Calculated properties

Formula & Symmetry & Case & Theory & Remark & Result & measured \\
\hline
intermetallic Ba2AuSn2 & #12 & 119Sn Mössbauer spectrum & DFT-r2SCAN & - & average isomer shift relative to CaSnO3 or SnO2 2.01 mm/s & - \\
melilite-type dicalcium magnesium disilicate & - & on the r2SCAN+rVV10 structure & DFT-r2SCAN & of the electrons alone, at long wavelengths & index of refraction 1.66; double refraction 0.00819 & refractive index = 1.633 (akermanite, single crystal, at 589 nm, single listed index), size of the birefringence = 0.006 (åkermanite) \\
Zr2Ru5GaSi2 & P4/mbm & - & DFT-r2SCAN & - & interband ε2 averaged over 800–2500 nm 15 & - \\
CsDyS2 (cesium dysprosium sulfide) & #166 & - & r²SCAN+rVV10 & - & mn* parallel to the (001) plane 0.43 m₀; me*[001] 0.56 m₀ & - \\
Sr2GeO4 (strontium orthogermanate) & #70 & N(O), in the growth that favours it most & r²SCAN with HSE06 band edges & - & defect formation energy ΔHD,q (q = +1, EF = EV) 1.39 eV; defect formation energy ΔHD,q (q = 0, EF = EV) 2.64 eV; defect formation energy ΔHD,q (q = -1, EF = EV) 5.57 eV & - \\
CaVZnF6 (calcium vanadium zinc fluoride) & #149 & +3.6% biaxial strain in the (0001) plane & DFT-HSE06 & - & calculated band gap 2.86 eV & - \\
α-calcium fluoride & - & - & DFT-PBEsol & - & minimum optical phonon frequency ω_min at the Γ point (imaginary modes negative) 254.0 cm⁻¹; κl,avg (300 K) 9.535 W/mK & thermal conductivity = 9.71 W/(m K) (298 K) \\
Mg2MoRh5B2 (magnesium molybdenum rhodium boride) & #127 & - & DFT-r2SCAN & - & unscreened free-carrier plasma energy ħω_p 3.63 eV; lowest unscreened intraband plasma energy over electric-field directions 2.73 eV; energy of the lowest-lying plasmon 16.66 eV; absorptance averaged over the solar spectrum in the opaque limit 44 %; daylight transmittance of a 10 nm film 20 %; spectral width of the hyperbolic regime 0.00 eV & - \\
CePu2Br6 (cerium plutonium bromide) & #12 & - & r²SCAN+rVV10 & - & formation enthalpy -1.82 eV atom⁻¹ & - \\
Ca3RhZn3 & P-1 & neutral Ca vacancy (7-fold site), 28-atom cell & DFT-PBEsol & - & mean radial shift ⟨Δr⟩ of the defect's first neighbours (negative if inward) -0.300 Å; largest atomic shift in the host crystal 2.256 Å & - \\
intermetallic NbZrW & #74 & - & PET-MAD-S 1.6 (machine-learned potential) & - & isotropic shear modulus μ (Hill approximation) 57.39 GPa; isotropic Young's modulus in the Voigt–Reuss–Hill (VRH) scheme 152.4 GPa; Poisson's ratio νH in the Hill approximation 0.328; vL (polycrystal) 4.614 km/s; transverse sound velocity vt of the polycrystalline aggregate 2.335 km/s; Debye temperature from elastic constants 290.3 K & - \\
Mg4Pd3Cu & Fmmm & - & DFT-r2SCAN & - & density of states within about 0.4 eV of the Fermi energy 0.335 states/eV per atom & - \\
Co21Sn2B6 (cobalt tin boride) & #225 & - & DFT-r2SCAN & - & crystallographic density Dx 8.80 g/cm^3; E_coh per atom 5.01 eV atom⁻¹; N(EF) 0.93 per eV per atom & - \\
intermetallic MgCo2Al3 & #123 & - & DFT-r2SCAN & - & magnitude of CQ(Co) 6.29 MHz; position of the highest-frequency peak in the cobalt NQR spectrum 1.35 MHz & - \\
CrF3 & R-3c & - & r²SCAN+U & - & high-frequency edge of the phonon DOS 701 cm⁻¹; maximum ωLO(Γ) 701 cm⁻¹; ⟨ωph⟩ 337 cm⁻¹; Debye temperature ΘD based on the mean phonon frequency ⟨ω⟩ 647 K; maximum phonon gap width Δω_max 66 cm⁻¹; zero-point vibrational energy (ZPVE) 62.7 meV per atom & - \\
Sb2S3 (antimony(III) sulfide) & #14 & - & r²SCAN+rVV10 & - & bulk elastic modulus 20 GPa & Sb2S3 (Pnma): bulk modulus = 27.2 GPa (300 K, synchrotron powder XRD) \\
intermetallic RhPd2Zn3Ga3 & #189 & - & DFT-r2SCAN & - & 11 component of the elastic stiffness tensor in Voigt notation 201 GPa; 12 component of the elastic stiffness tensor in Voigt notation 130 GPa; 13 component of the elastic stiffness tensor in Voigt notation 112 GPa; 33 component of the elastic stiffness tensor in Voigt notation 110 GPa; 44 component of the elastic stiffness tensor in Voigt notation 40.8 GPa & - \\
V6NiGa & Pm-3 & - & DFT-r2SCAN & - & formation enthalpy -0.19 eV atom⁻¹ & - \\
Ca3TeS2 & P-3m1 & - & r²SCAN and r²SCAN+rVV10 & - & total (electronic + ionic) dielectric constant 11.2 & - \\
intermetallic BaRh & #63 & - & DFT-r2SCAN & - & unscreened free-carrier plasma energy ħω_p 3.05 eV; lowest unscreened intraband plasma energy over electric-field directions 2.00 eV; energy of the lowest-lying plasmon 8.15 eV; absorptance averaged over the solar spectrum in the opaque limit 53 %; daylight transmittance of a 10 nm film 28 %; spectral width of the hyperbolic regime 0.20 eV & - \\
Pd3CuGe2 (palladium copper germanide) & #72 & - & DFT-r2SCAN & - & Re(ε) at 633 nm -6.1; imaginary permittivity ε″ at 633 nm 17 & - \\
Ba2TcF8 & C2/m & - & DFT-r2SCAN & - & mean combined spin moment of each Tc atom and the polarization it induces 3 μ_B & - \\
D022 tantalum trialuminide & - & - & DFT-PBEsol & - & formation enthalpy -0.32 eV atom⁻¹ & formation enthalpy = -95.3 kJ/mol, or -0.247 eV/atom (298 K, Knudsen effusion mass spectrometry) \\
Ba3MgGe2 & Ibam & at 600 K & DFT-r2SCAN & - & lattice thermal conductivity 0.62 W/mK; lattice thermal conductivity without isotope scattering 0.62 W/mK; polycrystalline lattice thermal conductivity (100 nm grain size) 0.51 W/mK; phonon thermal diffusivity Dph 0.53 mm²/s; volumetric heat capacity at constant volume 1.17 MJ/(m³ K); anharmonic linewidth/frequency (heat-capacity-weighted, %) 6.5 & - \\
MgFe4P4O16 & #2 & - & r²SCAN+U shifted to the HSE06 gap & - & refractive index in the long-wavelength limit 1.83; high-frequency relative permittivity 3.36; index of refraction at 589 nm 1.92; long-wavelength Δn 0.061; optical birefringence at 589 nm 0.124; photon energy hν at the 1 per micron onset of direct absorption 2.61 eV & - \\
intermetallic Mo13Cr3 & #38 & - & DFT-r2SCAN & - & rigidity modulus 120 GPa; Young's modulus E 307 GPa & - \\
LiGaW2O8 (lithium gallium tungsten oxide) & #13 & F(O), site 4g at 0.37 0.38 0.43 & r²SCAN with HSE06 band edges & - & zero-phonon transition energy for hole capture by the q = 0 defect 3.69 eV; reorganisation energy λ for hole capture by a centre of charge 0 0.87 eV; mean phonon energy of the q → q + 1 hole-capture transition with q = 0 84 meV; lower-bound estimate of the Huang–Rhys parameter S for hole trapping in charge state 0 10.4; classical barrier ΔEb for non-radiative hole capture in the 0 charge state 2.28 eV; luminescence band maximum for radiative capture of a hole by the defect with charge 0 2.82 eV & - \\
Ba3AlB3O9 & #148 & N(O), site 18f at 0.03 0.89 0.13 & r²SCAN with HSE06 band edges & - & donor level (+/0) below Ec 5.79 eV; acceptor level (0/−) above Ev 2.71 eV; acceptor level (0/−) below Ec 3.63 eV & - \\
BaSnP2O8 & #12 & hole transport & HSE06 with spin–orbit coupling & - & thermoelectric power (TEP) at 600 K with doping of 1e+18 per cubic centimetre 750 μV K⁻¹; thermoelectric power (TEP) at 600 K with doping of 1e+19 per cubic centimetre 552 μV K⁻¹; thermoelectric power (TEP) at 600 K with doping of 1e+20 per cubic centimetre 354 μV K⁻¹; thermoelectric power (TEP) at 600 K with doping of 1e+21 per cubic centimetre 165 μV K⁻¹ & - \\
Pb2GeHgTe4 & #65 & - & LAK & doubtful: it includes the strain energy of another functional's geometry & formation enthalpy -0.10 eV atom⁻¹ & - \\
intermetallic La4Rh2Au5 & #10 & - & DFT-r2SCAN & - & atomic volume 24.3 Å^3/atom & - \\
intermetallic VAu2 & #63 & - & vdW-DF3-opt2 & in its own antiferromagnetic order & net magnetization 0.00 μB/atom & - \\